Calculated properties

When CoBO2F (C2) is calculated with r2SCAN+rVV10, the volumetric mass density is 3.89 g cm⁻³, the E_hull (compound itself excluded from the hull) is 140 meV atom⁻¹ and the E_coh per atom is 5.68 eV/atom. We ran r2SCAN+rVV10 on Tl2PdCl4 (P4/mmm) and found that its volumetric mass density is 5.26 g cm⁻³, its E_hull (compound itself excluded from the hull) is 11 meV atom⁻¹ and its E_coh per atom is 3.07 eV/atom. When Y2CO (I41/amd) is calculated with r2SCAN, the volumetric mass density is 5.61 g cm⁻³, the E_hull (compound itself excluded from the hull) is -56 meV atom⁻¹, the E_coh per atom is 6.64 eV/atom and the density of states at the Fermi level is 0.03 per eV per atom. As measured, NaZnMoO4(OH) (Pnma) has a density of 3.965 g/cm³ (single crystal, calculated from lattice parameters, X-ray). When NaZnMoO4(OH) (Pnma) is calculated with r2SCAN+rVV10, the volumetric mass density is 4.06 g cm⁻³, the E_hull (compound itself excluded from the hull) is -1 meV atom⁻¹ and the E_coh per atom is 4.74 eV/atom. We ran r2SCAN on MnPtGe (manganese platinum germanide) (Pnma) and found that its volumetric mass density is 11.04 g cm⁻³, its E_hull (compound itself excluded from the hull) is 21 meV atom⁻¹, its E_coh per atom is 4.75 eV/atom and its density of states at the Fermi level is 0.29 per eV per atom. We ran r2SCAN+U on MnF4 (P-1) and found that its volumetric mass density is 3.73 g cm⁻³ and its E_hull (compound itself excluded from the hull) is 50 meV atom⁻¹. Experimentally, BaBr2 (Pnma) has a density of 4.781 g/cm³ (orthorhombic, 298 K) and a = 8.276, b = 4.956, c = 9.919 Å (diffraction, on the paper's own axes). We ran PBEsol on orthorhombic BaBr2 (Pnma) and found that its volumetric mass density is 4.995 g cm⁻³, its mean nearest-neighbor separation is 3.243 Å, its lattice constant a is 8.166 Å, its b-axis lattice constant is 4.910 Å, its cell parameter along the c axis is 9.853 Å and its avg. 1NN shell distance (Br site) is 3.562 Å. We ran r2SCAN on ScRuSb (Pnma) and found that its volumetric mass density is 7.74 g cm⁻³, its E_coh per atom is 5.05 eV/atom and its density of states at the Fermi level is 0.207 per eV per atom. Experiment gives Sb2Te3 (R-3m) a density of 6.44 g/cm³ (298 K). When rhombohedral Sb2Te3 (R-3m) is calculated with optB86b-vdW, the volumetric mass density is 6.38 g cm⁻³ and the E_hull (compound itself excluded from the hull) is -30 meV atom⁻¹. We ran r2SCAN on Li6Zn5O8 (lithium zinc oxide) (F222) and found that its volumetric mass density is 4.26 g cm⁻³, its E_hull (compound itself excluded from the hull) is 93 meV atom⁻¹ and its E_coh per atom is 3.80 eV/atom. When ScInBr6 (scandium indium bromide) (R3) is calculated with r2SCAN+rVV10, the volumetric mass density is 4.35 g cm⁻³, the E_hull (compound itself excluded from the hull) is 10 meV atom⁻¹ and the E_coh per atom is 3.44 eV/atom. When MoSi2N4 (P63/mmc) is calculated with r2SCAN, the volumetric mass density is 4.73 g cm⁻³ and the E_coh per atom is 5.97 eV/atom.